First-principles data

perovskite CaZrS3 was studied in r2SCAN shifted to the HSE06 gap, where its na(589 nm) equals 3.43, its refractive index for 589 nm light polarised parallel to the b-axis equals 3.28 and its refractive index nc at 589 nm equals 3.32.

Within DFT-r2SCAN, Y3Pt12Al (P4/mmm) is found to have a shear modulus of elasticity of 73.4 GPa, a Young's modulus (Y) of 196 GPa, a Poisson's ratio σ of 0.33, a calculated density of 16.5 g cm⁻³, a B of 197 GPa and a universal anisotropy of 0.29.

a-Si0.68Al0.26Ca0.06O0.81N0.66 was studied in r2SCAN+rVV10 (remark: a learned potential made the glass; this method failed its lab check; its conductivities tend to be low), where its Allen–Feldman thermal conductivity κAF at room temperature equals 1.17 W/mK and its thermal diffusivity D at room temperature equals 0.567 mm²/s.

Conduction electrons in LaYZn2As2O2 (#99) was studied in r2SCAN+SOC, where its maximum power factor divided by relaxation time at room temperature equals 7.4 ×10¹⁰ W/(m K² s), its maximum power factor divided by relaxation time at 600 K equals 25 ×10¹⁰ W/(m K² s) and its maximum power factor divided by relaxation time at 900 K equals 47 ×10¹⁰ W/(m K² s).

Within r2SCAN+SOC, Tutton's salt Cs2Mg(SO4)2·6H2O is found to have a magnitude of the valence-band spin splitting of 0.00 meV, a VB spin-splitting coefficient α of 0.00 eV Å, a spin-splitting energy ΔE (CB) of 0.00 meV and a conduction-band spin-splitting constant α of 0.00 eV Å.

KNaCdTe2 (I-4m2) was studied in r2SCAN+rVV10, where its shortest Cd–Te distance equals 2.94 Å, its shortest Na–Te distance equals 2.94 Å and its shortest K–Te distance equals 3.86 Å.

Within DFT-HSE06, Zr4Ta3TiGe4 (#121) is found to have a lowest optical-branch frequency at the BZ center (negative for an imaginary mode) of 73.06 1/cm.

Cs4CdZnPb2 (#12) was studied in r2SCAN shifted to the HSE06 gap+SOC, where its calculated excess of the optical onset over the energy gap equals 0.24 eV, its direct absorption onset at α = 10 μm⁻¹ equals 1.23 eV, its direct-transition absorption coefficient α(589 nm) equals 52 per μm and its ideal solar cell efficiency η (thickness L = 0.5 μm, direct absorption) equals 17.9 %.

Within DFT-r2SCAN, beta-MoB (Cmcm) is found to have a stiffness coefficient c44 of 214 GPa, a stiffness coefficient c55 of 249 GPa and a stiffness coefficient c66 of 224 GPa.

Within evGW0@r2SCAN, TlVF8 (Amm2) (on the lattice of TlNbF8) is found to have an E_onset (α = 10 μm⁻¹) of 6.265 eV, a power reflection coefficient at 589 nm of 6.181 %, an index of refraction at 589 nm of 1.662, an extinction coefficient κ (λ = 589 nm) of 0.000, an index of refraction at 193 nm of 2.301 and an extinction coefficient κ (λ = 193 nm) of 0.251.

Within r2SCAN+rVV10, K2LiSbS4 (#121) is found to have an electron effective mass of 1.80 mₑ.

γ-TeO2 (#19) (-3.6% uniaxial strain along [100], other dimensions held) was studied in DFT-r2SCAN, where its lowest optical-branch frequency at the BZ center (negative for an imaginary mode) equals 59.54 1/cm, its mean clamped-ion dielectric constant equals 4.754 and its direction-averaged n(0) equals 2.180. Measurements on unstrained TeO2 (alpha, tetragonal paratellurite, P41212) find an electronic permittivity of 5.38 (single crystal, along c, 300 K, FT-IR reflectance). Measurements on unstrained TeO2 (tetragonal, P41212) find a refractive index of 2.3 (single crystal, at 630 nm).

CsAlCl4 (Pnma) was studied in r2SCAN+rVV10 (remark: without LO-TO splitting), where its highest Γ-point phonon frequency equals 528 1/cm. Experimentally, it has a highest zone-centre phonon of 503 cm⁻¹ (Raman).

Hf2TaV3N6 (#155) was studied in DFT-PBEsol, where its bulk resistivity at room temperature equals 60.7 micro-ohm cm.

Within DFT-HSE06, a slab model of the (110) surface of LaYAgCu (about 8 Å thick, with Zn for the outermost Ag) is found to have an electronic density of states near the Fermi level (within about 0.2 eV) of 0.713 states/eV per atom.

CaCuScSe3 (#11) was studied in r2SCAN+SOC (remark: The undoped crystal's own electrons and holes change the coefficient by 10 μV/K or more up to 10¹⁸ per cm³ at 600 K and up to 10¹⁹ at 900 K, and the second set's often at heavier doping and lower temperature too. Those values, of which some even have their sign reversed, hang on the gap, and on giving electrons and holes the same relaxation time. r2SCAN usually makes a gap too narrow. HSE06 gives these bands a gap of 1.21 eV), where its thermopower S (undoped, T = 300 K) equals -196 μV K⁻¹, its thermopower S (undoped, T = 600 K) equals -129 μV K⁻¹ and its thermopower S (undoped, T = 900 K) equals -102 μV K⁻¹.

LaRh2Al10 (Cmcm) was studied in DFT-r2SCAN, where its ωp equals 2.68 eV, its root mean square (RMS) electron velocity on the Fermi surface equals 3.89 ×10⁵ m/s, its resistivity–mean free path product (ρλ) equals 29.4 ×10⁻¹⁶ Ω m², its minimum plasma energy ħω_p equals 2.36 eV, its ħω_p (max) equals 3.05 eV and its resistivity × MFP along the best axis equals 21.9 ×10⁻¹⁶ Ω m².

Pt(001) on Ga2O3(010) (β-gallia structure) was studied in r2SCAN+rVV10, where its interfacial spacing d equals 1.84 Å.

MgNiAs (#166) was studied in DFT-r2SCAN, where its real part of the dielectric function at 633 nm equals 4.4 and its ε″(633 nm) equals 10.

Na2LaBiS4 (#10) was studied in DFT-r2SCAN, where its lowest optical-branch frequency at the BZ center (negative for an imaginary mode) equals 39.86 1/cm, its mean clamped-ion dielectric constant equals 5.969 and its direction-averaged n(0) equals 2.443.

Zr4FeRh (#97) was studied in DFT-r2SCAN, where its main component Vzz of the EFG tensor at Rh equals -7.19 ×10²¹ V/m² and its Rh quadrupolar asymmetry parameter ηQ equals 0.00.

Within r2SCAN+rVV10, Cs2Rh3S4 (#69) is found to have an electron effective mass along the a axis of 2.1 mₑ and an electron effective mass me* along the b direction of 3.6 mₑ.

Within DFT-r2SCAN, SrZn4Si2 (#65) is found to have a Fermi-level density of states of 0.22 per eV per atom.

orthorhombic YF3(111) on top of tetragonal SnO2(100) was studied in r2SCAN+rVV10, where its work of separation equals 1.45 J m⁻², its minimum atom–atom distance between film and substrate equals 2.08 Å and its interface dipole potential equals -0.741 eV.

Within r2SCAN+rVV10, amorphous In13Ge10Se61Te16 (remark: a learned potential made the glass) is found to have a harmonic specific heat at 500 K of 0.270 J g⁻¹ K⁻¹ and a harmonic specific heat at 600 K of 0.272 J g⁻¹ K⁻¹.

TaPt3Al2 (#123) was studied in DFT-r2SCAN, where its Ta-5d N(EF) per eV per Ta atom equals 0.94, its Pt-5d N(EF) per eV per Pt atom equals 0.49 and its Al-3p N(EF) per eV per Al atom equals 0.25.

Within DFT-r2SCAN, Fe7Co4Ga (#2) is found to have an average volume per atom of 11.7 Å³ per atom.

SrAg2GeSe4 (#31) was studied in r2SCAN+rVV10, where its calculated minimum direct band gap equals 1.36 eV.

Within DFT-r2SCAN, Sc2Hf2Sn2N (I4/mmm) is found to have a shear modulus of elasticity of 46.0 GPa, a Young's modulus (Y) of 121 GPa, a Poisson's ratio σ of 0.31, a calculated density of 8.12 g cm⁻³, a B of 107 GPa and a universal anisotropy of 0.91.

Within DFT-r2SCAN, Sc2MnAlC (#123) is found to have an optical absorption per unit volume of a small spherical particle in water between 400 and 700 nm of 14 μm²/μm³ and an optical absorption per unit volume of a small spherical particle in water between 700 and 1350 nm of 5.4 μm²/μm³.

Within DFT-PBEsol, ScInN2 (Pmn21) is found to have a lowest optical-branch frequency at the BZ center (negative for an imaginary mode) of 97.36 1/cm, a mean clamped-ion dielectric constant of 6.980, a directionally averaged lattice thermal conductivity κL at room temperature of 34.12 W/mK, a κl,avg (300 K, no isotope scattering) of 34.23 W/mK and a direction-averaged n(0) of 2.642.

Within DFT-r2SCAN, Ba2SrPd9 (R-3m) is found to have a Ba 5p electron count per atom (filled states) of 5.9, a mean energy of the filled barium 5p states measured from the Fermi level of -13.22 eV, a Pd 4d electron count per atom (filled states) of 9.5 and a mean energy of the filled palladium 4d states measured from the Fermi level of -2.31 eV.